DFT results

* LuBiO3 (lutetium bismuth oxide) in No. 15, mobile electrons: HSE06 with spin–orbit coupling Seebeck coefficient at 900 K (doping 1e+18 per cm³) -620 μV/K, Seebeck coefficient at 900 K (doping 1e+19 per cm³) -423 μV/K, Seebeck coefficient at 900 K (doping 1e+20 per cm³) -237 μV/K, Seebeck coefficient at 900 K (doping 1e+21 per cm³) -98 μV/K
* barium telluride (BaTe) in No. 194, interstitial Ba (Ba_i), at the chemical potential limit most favorable to the defect: r2SCAN+rVV10 with HSE06 band edges formation energy with Fermi level in mid gap 1.26 eV
* MnHf3N4 (manganese hafnium nitride) in No. 139: DFT-r2SCAN electrons per atom (filled shells, Mn 3d) 5.3, band centre from the Fermi level (filled shells, Mn 3d) -3.22 eV, electrons per atom (filled shells, Hf 5d) 2.3, band centre from the Fermi level (filled shells, Hf 5d) -4.86 eV, electrons per atom (filled shells, N 2p) 4.2, band centre from the Fermi level (filled shells, N 2p) -5.39 eV
* HfGe2 in Cmcm, gap: HSE06: r2SCAN, with independent particles thickness for an optical density of 3 at 193 nm 37 nm, film's refractive index n at 193 nm 1.50, film's extinction coefficient k at 193 nm 2.90
* K2Pt(OH)6 in No. 147: DFT-HSE06 theoretical band gap 4.54 eV
* Rb2Na3ReO6 (rubidium sodium rhenium oxide) in No. 12, Pr on the Na site (Pr_Na), Wyckoff position 4h (0, 0.17, 0.5): r2SCAN with HSE06 band edges (remark: further charges may be stable) zero phonon line (hole capture at charge +1) 2.14 eV, relaxation energy (hole capture at charge +1) 0.94 eV, mean phonon energy (hole capture at charge +1) 71 meV, lower bound on the Huang Rhys factor (hole capture at charge +1) 13.2, classical barrier to nonradiative capture (hole capture at charge +1) 0.39 eV, emission peak if radiative (hole capture at charge +1) 1.20 eV
* La6C2SnSb in No. 225: DFT-r2SCAN volume 28.2 Å³ per atom
* RhO2 in I4/m: r2SCAN+rVV10 formation energy -0.88 eV per atom [expt.: RhO2 (P42/mnm): formation enthalpy -245 kJ/mol, or -0.846 eV per atom (extrapolated from measurements at 850 to 1,050 K, at 298 K, from a solid-state electrochemical cell's emf)]
* Bi2TeO6 in No. 64: DFT-HSE06 theoretical least direct gap 2.86 eV, theoretical band gap with spin-orbit coupling 2.82 eV, theoretical least direct gap with spin-orbit coupling 2.84 eV
* ErMgInS4 (erbium magnesium indium sulfide) in No. 74: DFT-r2SCAN (remark: 4f levels left out) energy above hull 18 meV/atom, density 4.47 g/cm³
* Ni3MnSe6 (nickel manganese selenide) in No. 146: DFT-r2SCAN bulk modulus 82 GPa
* ordered Ni7Ga0.5Al0.5 in No. 123: DFT-r2SCAN formation energy -0.15 eV per atom
* orthorhombic Sr3P4 (110)/orthorhombic CsPbBr3 (010) interface: r2SCAN+rVV10 work of separation 1.03 J/m², shortest distance across 2.86 Å, interface dipole -1.48 eV
* SrTiAsF in No. 129: DFT-r2SCAN interband ε2 (3 eV) 5.2, interband ε2 (5 eV) 6.2
* matlockite-type yttrium oxychloride: DFT-r2SCAN hole mass (in the ab plane) 1.3 m_e, hole mass (along c) 3.2 m_e
* Hf5As4 (hafnium arsenide) in No. 87, (110)-oriented surface: DFT-r2SCAN work function 3.82 eV